crystal, symmetry, system, experiment, functional, mean atomic volume [Å³ per atom]
Gd2CdSe4, I-42d, -, -, r2SCAN meta-GGA, 28.6
PbSeO3, P21/m, +1.6% biaxial strain in the (001) plane, unstrained PbSeO3 (P21/m): volume = 16.00 Å³/atom (diffraction), DFT-LDA, 15.3
TaVH4, I41/amd, -, -, r2SCAN meta-GGA, 7.1
Sr2HfGeO6, I4/m, -, -, r2SCAN meta-GGA, 12.3
CeY2O5, Cm, -, -, r2SCAN meta-GGA, 14.6
Ba3Ga3SiH, Imm2, -, -, r2SCAN+rVV10, 27.4
w-AlN, -, +2% (0001) biaxial strain, unstrained AlN (P63mc): volume = 10.43 Å³/atom (diffraction), LAK, 10.8
Mn2PdTe3, P-6m2, -, -, r2SCAN+rVV10, 23.2
Ba2MnO2(CO3), Pmc21, -, -, r2SCAN meta-GGA, 14.8
YVO3, Pnma, -, volume = 11.14 Å³/atom (diffraction), HSE06 hybrid DFT, 11.2
TiVC2, I4_1/amd, -, -, r2SCAN meta-GGA, 9.5
AuTlAs2, C2/m, -, -, r2SCAN meta-GGA, 27.4
AgHSe, Ama2, -, -, r2SCAN meta-GGA, 20.1
BaAlGeH, P3m1, +1.6% uniaxial strain parallel to [0001], "unstrained BaAlGeH (P3m1): volume = 21.32 Å³/atom (300 K, diffraction)", DFT (PBE), 21.9
Ag5SbSe4Br2, Amm2, -, -, r2SCAN+rVV10, 25.4
NaMgAs, P4/nmm, -, volume = 23.26 Å³/atom (diffraction), rSCAN, 22.7
Sc2Mg3Ni2, Cmmm, -, -, r2SCAN meta-GGA, 19.1
Ca2PdBN2, P4/mmm, -, -, r2SCAN meta-GGA, 14.6
zinc-blende CdS, -, -, volume = 24.81 Å³/atom (diffraction), DFT (PBEsol), 24.8
CuPt-ordered InGaAs2, R3m, -, -, r2SCAN+rVV10, 25.3
NaRhO2, R-3m, -, -, MACE-MPA-0 (machine-learned potential), 13.7
NaCl-type HgTe, -, -, HgTe (F-43m): volume = 33.50 Å³/atom (diffraction), r2SCAN+D4, 27.8
beta-CuI, P-3m1, -, CuI (F-43m): volume = 29.08 Å³/atom (diffraction), r2SCAN+rVV10, 26.3
Cs2Au2Sn, I-42d, -, -, r2SCAN meta-GGA, 37.7
Sr7Fe2O11, I4/mmm, -, -, r2SCAN meta-GGA, 14.4
HfWOs, P4mm, -, -, r2SCAN meta-GGA, 16.7
hexagonal WC, -, -, "volume = 10.38 Å³/atom (300 K, diffraction)", DFT (PBEsol), 10.3
AgBr, F-43m, -, AgBr (Fm-3m): volume = 24.07 Å³/atom (diffraction), r2SCAN meta-GGA, 30.4
PtRh, R-3m, -, -, SevenNet-l3i5 (machine-learned potential), 15.0
Ga2AlP3, P3m1, -, -, PET-OMAD-S (machine-learned potential), 20.2
K3Mn2Br7, P6_3, -, -, r2SCAN+U+rVV10, 32.2
Nd2TiNb2O10, P2_1/c, -, -, r2SCAN+rVV10, 11.2